According to r²SCAN, thallium tetrafluoroaluminate in I4/mcm has a density of 6.19 g/cm3. Experimentally, TlAlF4 (phase not stated) has a density of 6.1 g/cm³.
According to PET-MAD-S 1.6 (machine-learned potential), CaCuAsF in P4/nmm has a V/N of 16.4 Å³ per atom.
At the HSE level, Mn2VO5 in Pnma (remark: the magnetic order is undecided) shows a net magnetic moment μ of 0.12 μB per atom.
At the r²SCAN level, thorium disilicide in I41/amd shows a bulk modulus B of 111 GPa.
At the r²SCAN level, Sr2PtH4 in I4/mmm (+2% biaxial strain in the (001) plane) shows a lowest ω_opt(Γ) (< 0 if imaginary) of 78.30 cm-1.
At the r²SCAN level, TiV5 in P-1 shows a number of electrons in occupied 3d states per Ti atom of 3.0, a DOS-weighted average of E − E_F over occupied Ti 3d states of -1.60 eV, a number of electrons in occupied 3d states per V atom of 4.0 and a DOS-weighted average of E − E_F over occupied V 3d states of -1.51 eV.
At the r²SCAN level, NaInS2 in C2 shows a V/N of 23.0 Å³ per atom. As measured, NaInS2 (R-3m) has a volume of 20.76 Å³/atom (diffraction).
According to r2SCAN+rVV10, amorphous Si92Zr8 oxynitride with 84% N (remark: a learned potential made the glass; this method failed its lab check; its conductivities tend to be low) has an AF thermal conductivity at 600 K of 1.57 W m-1 K-1.
At the DD-RSH-CAM level, In incorporated on the Cd sublattice in ordered Hg0.5Cd0.5Te in Pmn21 shows a (+/0) level relative to the valence band maximum of 1.00 eV and a donor ionization energy (+/0) of 0.00 eV.
At the MS1 level, AlZr3 in Pmm2 (on the lattice of MgZr3) shows an electronic density of states near the Fermi level (within about 0.2 eV) of 1.022 states/eV per atom and an average v_F of 2.355 10⁵ m/s.
According to r²SCAN, Y6C2PS3 in C2/m (remark: metallic, and in good metals electrons carry most of the heat) has a bulk modulus divided by modulus of rigidity of 1.39, a P-wave velocity V_P of 6.53 km/s, a S-wave velocity V_S of 3.96 km/s, an average sound speed v_avg of 4.37 km/s, a Debye temperature of 479 K and a κ_min of 1.1 W m-1 K-1.
According to r2SCAN+rVV10, RaAc2ZnS5 in I4/mcm has an occupied S 3p band centre relative to the VBM of -1.80 eV.
According to r²SCAN, CaLa2Ga in Cmcm has a net magnetic moment μ of 0.00 μB per atom.
According to r²SCAN, Co8RhSe8 in Fm-3m has an elastic shear modulus of 51.8 GPa, a tensile modulus of 125 GPa, a Poisson ratio (ν) of 0.21, a density of 6.94 g/cm3, a hydrostatic bulk modulus of 71.9 GPa and a universal anisotropy index A^U of 0.16.
At the r²SCAN level, CaBiTaO6 in P-31c shows an in-plane (ab) electron effective mass of 0.52 mₑ and an electron effective mass along the c axis of 11 mₑ.
According to r2SCAN with HSE06 band edges, a Ti interstitial in pre-perovskite lead titanate in I4/m (in the growth that favours it most) (remark: further charges may be stable) has a formation energy in the +3 charge state with the Fermi level at the valence band maximum of -3.78 eV and a formation energy in the +1 charge state with the Fermi level at the valence band maximum of 1.75 eV.
According to r²SCAN, Na2SrPbCl6 in R3 has a lowest ω_opt(Γ) (< 0 if imaginary) of 62.53 cm-1, a mean clamped-ion dielectric constant of 2.853, a directionally averaged long-wavelength refractive index of 1.689 and a linear birefringence (e-ray index minus o-ray index) of -0.013.
According to OFR2, Cu2AgNi3O6 in C2/m (remark: doubtful: it includes the strain energy of another functional's geometry) has an excess enthalpy over a mechanical mixture of C2/m CuNiO2 and C2/m AgNiO2 of 49.10 meV per atom.
According to r2SCAN with HSE06 band edges, Cl incorporated on the O sublattice in beta-boron oxide (site 4a at 0 0.25 0.93) (remark: further charges may be stable) has a (+/−) level relative to the valence band maximum of 6.16 eV and a (+/−) level's depth below the conduction band minimum of 4.48 eV.
At the r²SCAN level, La2Ni9In in Cmmm shows a number of electrons in occupied 5s states per In atom of 1.2, a DOS-weighted average of E − E_F over occupied In 5s states of -6.64 eV, a number of electrons in occupied 5p states per In atom of 2.5 and a DOS-weighted average of E − E_F over occupied In 5p states of -3.29 eV.
According to r²SCAN, the (100) surface of La4O4Se2S in Amm2 (ending in half a plane of LaO over Se) has an energy of filled surface states above the top of the valence band of 0.37 eV, a depth of empty surface states below the conduction band minimum of 0.16 eV and a mean of the two principal surface stresses (tension positive) of 0.2 N/m.
At the r²SCAN level, ScZrTc4 in P63mc shows a bulk modulus B of 215 GPa.
According to r2SCAN + SOC, electrons in Li4Ca2MgSi2N6 in C2/m has a Seebeck coefficient at 900 K and a carrier concentration of 1e+18 cm⁻³ of -707 uV/K, a Seebeck coefficient at 900 K and a carrier concentration of 1e+19 cm⁻³ of -509 uV/K, a Seebeck coefficient at 900 K and a carrier concentration of 1e+20 cm⁻³ of -317 uV/K and a Seebeck coefficient at 900 K and a carrier concentration of 1e+21 cm⁻³ of -158 uV/K.
According to r2SCAN+rVV10, ZrSn3F10 in Cmcm has a distance to the convex hull of 64 meV per atom, a crystal binding energy relative to isolated atoms of 4.77 eV per atom, a density of 5.31 g/cm3 and a DFT+SOC formation energy of -2.962 eV per atom.
According to GGA-PBEsol, Li2BiSbSe4 in P2/m has a V/N of 22.9 Å³ per atom.
At the HSE12s level, ZrCuAl in Imma (on the lattice of TiCuAl) shows an electronic density of states near the Fermi level (within about 0.2 eV) of 0.380 states/eV per atom, a spin polarization near the Fermi level of -1.51 % and a highest spin magnetic moment among all atomic sites of 0.722 μ_B.
According to r²SCAN, CuMg2GaSe4 in I-42m (at 300 K) has a median mean free path of heat carriers of 92 nm, a median speed of heat-carrying phonons of 2.1 km/s and a median τ_ph (heat carriers) of 40 ps.
At the r²SCAN level, ZnAlON in Pmc21 shows a heat of formation of -1.64 eV per atom.
At the r2SCAN+U level, Li3Fe3O8 in C2/m shows an electron DOS mass m_de of 1.1 mₑ, a 300 K effective density of conduction-band states N_C of 2.9e+19 per cm³, a splitting between the lowest CB and the next like-spin CB of 0.14 eV, a ΔE from CBM to opposite-spin CBM of 0.54 eV, an effective mass of a hole (m*_h) of 1.9 mₑ and a density of states effective mass of holes of 1.4 mₑ.
At the r2SCAN + SOC level, Tl2PbHgBr4 in C2/m shows a spin-orbit-induced spin splitting in the valence band of 0.00 meV, a linear spin-splitting coefficient for holes of 0.00 eV Å, a magnitude of the conduction-band spin splitting of 0.00 meV and a linear spin-splitting coefficient of the conduction band of 0.00 eV Å.
At the r²SCAN level, Pd3H2 in Immm shows a net magnetic moment μ of 0.00 μB per atom.
At the r2SCAN with HSE06 band edges level, vanadium incorporated on the Hf sublattice in BaHfN2 in P4/nmm shows a PL band width W(300 K) for hole capture by the 0 state of 0.46 eV.